First-principles data

Li5Ni3Ti2O10 [P-1] | r2SCAN+U | magnetisation 0.33 T
CsRb2RuF6 [Pmmn] | r²SCAN | magnetisation 0.054 T
NaAgRuF6 [P-31c] | r²SCAN | magnetisation 0.18 T
Sc6MgZr3 [P2_1/m] | r²SCAN | magnetisation 0.017 T | spin polarisation at Fermi level -16 %
Sc3AuN [Pm-3m] | r²SCAN | magnetisation 0.10 T | spin polarisation at Fermi level -68 %
Mn2CoPt9 [P4/mmm] | r²SCAN | magnetisation 0.83 T | spin polarisation at Fermi level 21 %
Ni2PdPtTe6 [R3] | r²SCAN | magnetisation 0.001 T | spin polarisation at Fermi level -1 %
V3Ru4Ge [Pmmm] | r²SCAN | magnetisation 0.24 T | spin polarisation at Fermi level 72 %
CaPuCl6 [R-3] | r2SCAN+rVV10 | magnetisation 0.21 T
Sr3Fe2PdO9 [P-3m1] | r2SCAN+U | magnetisation 0.55 T | spin polarisation at Fermi level -51 %
Fe2RuSi [F-43m] | r²SCAN | magnetisation 1.27 T | spin polarisation at Fermi level -44 %; vs expt.: Fe2RuSi (Fm-3m): saturation moment per atom = 1.218 μB (saturation magnetization at 5 K)
V2CoNiIr2Al2 [P-4m2] | r²SCAN | magnetisation 0.46 T | spin polarisation at Fermi level 32 %
ScHf3Zn8 [P3m1] | r²SCAN | magnetisation 0.22 T | spin polarisation at Fermi level 19 %
Fe2IrB [Cmcm] | r²SCAN | magnetisation 1.52 T | spin polarisation at Fermi level -28 %
Ti4ZnAlO2 [P-6m2] | r²SCAN | magnetisation 0.20 T | spin polarisation at Fermi level 23 %
LaYScMg [F-43m] | r²SCAN | magnetisation 0.026 T | spin polarisation at Fermi level 34 %